DFT results

| Formula | Symmetry | System | experiment | Functional | Result |
|---|---|---|---|---|---|
| Mn2Be3Ge | P63/mmc | - | - | r2SCAN | volume 10.6 Å³/atom |
| cubic strontium fluoride | #225 | under 6 GPa | - | LDA | lowest optical phonon at the zone centre (negative if imaginary) 275.3 cm⁻¹ |
| gallium phosphide | - | - | smallest direct gap 2.78 eV (zincblende, 300 K, at zone centre) | GW (G0W0@PBE) | theoretical smallest direct gap 2.772 eV |
| Na4CuAuAs2 | #12 | - | - | r2SCAN | volume 21.4 Å³/atom |
| Y-containing Σ = 5 (310) CSL boundary in Ir | - | - | - | PBE | boundary energy -0.505 J/m²; segregation energy -3.12 eV per solute; embrittling potency -0.041 eV per solute; segregation energy of the least bound solute -3.12 eV |
| Y5RhSi4 | #11 | - | - | r2SCAN | formation energy -0.86 eV/atom |
| B2 ruthenium aluminide | - | -2% (001) biaxial strain | unstrained RuAl (Pm-3m): volume 13.39 Å³/atom (diffraction) | r2SCAN | volume 13.0 Å³/atom |
| TaSiC2 | #187 | - | - | r²SCAN+SOC | volume 11.8 Å³/atom |